Ti2TaO in R-3m; isotropic Eliashberg theory in PBEsol; superconducting transition temperature from isotropic Eliashberg theory: 1.2 K
ZrHf3SSe7 in Cm, 2D sheet, layer number N = 1; PET-MAD-S 1.6+D3(BJ) (machine-learned potential); cleavage energy: 0.33 J/m²
ReTaS2Te2 in Imm2, ε_biax = +3% in the (010) plane; r²SCAN; V/N: 23.8 Å^3/atom
Pd2Y2H in P4/mmm; a learned potential, quasi-harmonic to first order, on a structure that the potential relaxed and DFT didn't; mean linear thermal expansivity at room temperature calculated with a machine-learned force field (MLFF): 13.0 ppm/°C; average linear CTE (300–1000 K, MLIP): 14.1 ppm/°C; average Grüneisen parameter at room temperature from a machine-learning potential: 1.89; thermal pressure coefficient at room temperature from a machine-learning potential: 3.82 MPa/K; α_a(300 K) from a machine-learned interatomic potential: 12.8 ppm/°C; linear thermal expansivity parallel to b at room temperature (machine-learned force field): 12.8 ppm/°C
L12 LaTl3 in Pm-3m; PET-OMAD-S (machine-learned potential); enthalpy of formation: -0.34 eV per atom; vs experiment: formation enthalpy -181 kJ/mol (AuCu3 type, 298 K, calorimetry)
Ba4Sb3Te5F7 in P3m1; r²SCAN+rVV10; V/N: 26.0 Å^3/atom
PtMnAc2O6 in Fm-3m; r²SCAN+U; maximum local magnetic moment: 3.93 μ_B; μ_0M_s: 0.00 T; min(E_non-FM) − E_FM: -61 meV per magnetic atom
NaCs2PO4 in P21/m; HSE06; computed E_g (direct): 6.22 eV
bcc Sr; PET-OMAD-S (machine-learned potential); V/N: 51.1 Å^3/atom; vs experiment: Sr (Fm-3m): volume 56.32 Å³/atom (diffraction)
GaHf11N12 in R3m; PBEsol; crystal density: 13.26 g/cm³; DOS at E_F: 0.26 per eV per atom
Bi2Pb3Sb4Te12, 2D sheet; PBE (remark: doubtful); directional harmonic mean hole mass ⟨1/m_h*⟩⁻¹: 0.410 m₀
Ti7Mo2Al3 in I4/mmm; r²SCAN; bulk elastic modulus: 139 GPa
MoScB4 in Pbam; a learned potential, quasi-harmonic to first order, on a structure that the potential relaxed and DFT didn't; mean linear thermal expansivity at room temperature calculated with a machine-learned force field (MLFF): 5.1 ppm/°C; average linear CTE (300–1000 K, MLIP): 6.8 ppm/°C; average Grüneisen parameter at room temperature from a machine-learning potential: 1.28; thermal pressure coefficient at room temperature from a machine-learning potential: 3.44 MPa/K; α_a(300 K) from a machine-learned interatomic potential: 5.6 ppm/°C; linear thermal expansivity parallel to b at room temperature (machine-learned force field): 5.9 ppm/°C
matlockite-type SrFI; B3LYP; computed energy gap: 5.94 eV
Ti2CSb in P63/mmc, wavelength: 800, thickness: 10; PBEsol; b* color value (+ yellow, − blue): 10; C* (CIE L*C*h): 11; total solar absorptance of a smooth, flat surface: 42 %; T_vis (daylight, 10 nm thick film): 30 %; width of the spectral range with hyperbolic behavior: 0.00 eV; absolute reflectance anisotropy between polarizations at 800 nm: 3 points
MnO in F-43m; r²SCAN+U; maximum local magnetic moment: 3.99 μ_B; μ_0M_s: 0.00 T; min(E_non-FM) − E_FM: -178 meV per magnetic atom; vs experiment: MnO (Fm-3m): ordered moment 5 μB (for Mn, neutron diffraction)